Task: estimate the r2SCAN meta-GGA result for Mg4 Pd4 Y3 (No. 71).
Answer: atomic volume 21 Å³/atom

Q: What does MS0 give for I1 Li6 O5 P1 (No. 216)?
A: The atomic volume is 11 Å³/atom.

Task: estimate the r2SCAN meta-GGA result for Y3Al3O8(CO3) (P63/mcm) (no spin).
Answer: atomic volume 11 Å³/atom

Task: estimate the r2SCAN+U+rVV10 result for Al2 Cl8 Ti1 (No. 14).
Answer: atomic volume 26 Å³/atom
When Al2 Cl8 Ti1 (C2/c) is measured, the volume is 26.76 Å³/atom (diffraction).

Q: What does r2SCAN meta-GGA give for Lu3 S4 (No. 12)?
A: The atomic volume is 22 Å³/atom.

Q: What does r2SCAN meta-GGA give for Al6 Mo1 Zr1 (No. 123)?
A: The atomic volume is 16 Å³/atom.

Task: estimate the DFT (PBEsol) result for O5 Ti4 (No. 87) (+3% uniaxial deformation along [001]).
Answer: atomic volume 10 Å³/atom

Q: What does r2SCAN+rVV10 give for Br6 In2 Pb1 Tl1 (No. 146)?
A: The atomic volume is 36 Å³/atom.

Task: estimate the r2SCAN meta-GGA result for ordered Zn2Se0.5S0.5Po (No. 82).
Answer: atomic volume 26 Å³/atom

Task: estimate the OFR2 result for 4H hexagonal Ag.
Answer: atomic volume 17 Å³/atom
As measured, Ag (P63/mmc) has a volume of 18.04 Å³/atom (diffraction).

Task: estimate the r2SCAN meta-GGA result for Mg3Pt2Hg (P4/mmm).
Answer: atomic volume 17 Å³/atom

Task: estimate the r2SCAN meta-GGA result for Ba1 Pb3 Pt1 (No. 107).
Answer: atomic volume 30 Å³/atom

Q: What does PET-OMat-S (machine-learned potential) give for Al3 Pt1 Zr2 (No. 65)?
A: The atomic volume is 18 Å³/atom.

Q: What does r2SCAN meta-GGA give for Ir1 Ru5 W2 (No. 38)?
A: The atomic volume is 14 Å³/atom.

Task: estimate the PET-MAD-S 1.6 (machine-learned potential) result for Ir2 Pd1 Y4 (No. 166).
Answer: atomic volume 23 Å³/atom

Task: estimate the r2SCAN+rVV10 result for C15H16N4O4 (No. 20).
Answer: atomic volume 9 Å³/atom